According to r²SCAN, thallium(I) periodate [I41/a, #88] has a volume of 18 Å³/atom.
At the GW (G0W0@PBE) level, ordered Si0.5Ge0.5 [P-6m2, #187] shows a computed band gap of 0.9 eV. Measurements on Si0.5Ge0.5 (alloy, amorphous) find an optical gap of 1.43 eV (film, hydrogenated a-Si,Ge:H, about 50 at.% Ge, magnetron sputtered, Tauc plot).
At the PBEsol, at 300 K with vibrations level, NbWB2 [Amm2, #38] shows a volume at 300 K with vibrations by PBEsol of 10.77 Å³ per atom.
According to a fit to the RPA's screening (on r2SCAN's bands), Sn2(BO3)Cl [P321, #150] has an inverse range of the screening of 1.25 Å⁻¹.
At the GGA-PBE level, zinc aluminate spinel shows a magnetic moment of 0.0 μB/atom.
At the DFT-LDA level, PbSi3C3Sn [P3m1] (-3% uniaxial strain along [11-20]) shows a computed band gap of 0.0 eV.
At the r²SCAN level, Zr3P2Te [P63/mmc, #194] shows a volume of 20 Å³/atom.
According to PET-MAD-S 1.6 (machine-learned potential), CsCl-type ZrRu ((001) biaxial strain, ε = -1.5%) has an energy relative to the unstrained cell of 7.529 meV/atom and a mean in-plane stress, positive in tension of -4.724 GPa.
At the r2SCAN+rVV10 level, RbNa3Pt2C4 [C2] shows a density of 4.72 g/cm³, an energy above competing phases of 104 meV/atom and a cohesive energy of 4.77 eV/atom.
At the r2SCAN+rVV10 level, HfTa2H4 [I41/a, #88] shows a formation energy of -0.3 eV/atom.
According to r²SCAN, CoFe5O8 [R-3m, #166] has a magnetic moment of 0.5 μB/atom.
According to PBEsol ΔSCF, scaled to measurement, elpasolite Rb2NaYF6 has an energy of Ce³⁺'s lowest 4f-5d absorption of 4.06 eV and an energy of Ce³⁺'s 5d-4f emission of 3.22 eV.